Bi2Zr2S7 [R-3m] by r2SCAN+rVV10 → density 5.10 g/cm³, energy above competing phases 54 meV/atom, cohesive energy 4.64 eV/atom
GaAsO3 [No. 62] by r2SCAN+rVV10 → formation energy -1.6 eV per atom
fluorite-type PtGa2 [No. 225], at 4 GPa by PBEsol → resistivity at 300 K 11 μΩ cm [experiment: PtGa2 (Fm-3m) at ambient pressure: resistivity 19.05 μΩ cm (single crystal, 293 K, four-probe)]
NaEuO2 [I41/amd] by r2SCAN → formation energy -2.6 eV per atom
Na2BaGeO4 [No. 121] by the RPA on the volume (on PBEsol's orbitals) → volume by the RPA 14.83 Å³ per atom
w-BN, biaxially strained by -2% in the (10-10) plane by PBEsol → lowest optical phonon at the zone centre (negative if imaginary) 468.3 cm⁻¹, mean lattice thermal conductivity at 300 K 867.7 W/(m K), lattice thermal conductivity across the c axis at 300 K 883.1 W/(m K), lattice thermal conductivity along the c axis at 300 K 836.9 W/(m K), mean lattice thermal conductivity at 300 K with a single isotope of each element 1550 W/(m K) [experiment: unstrained BN (cubic, F-43m): thermal conductivity 6 W/(cm K) (polycrystal); unstrained BN (hexagonal, P63/mmc): thermal conductivity 400 W/(m K) (in the basal plane), thermal conductivity 1.7 W/(m K) (polycrystal, along c, 298 K, pyrolytic BN, textured)]
LiPt2Ag2 [No. 166] by r2SCAN → formation energy -0.3 eV per atom
Tl3U4O12 [No. 229] by r2SCAN → formation energy -2.9 eV per atom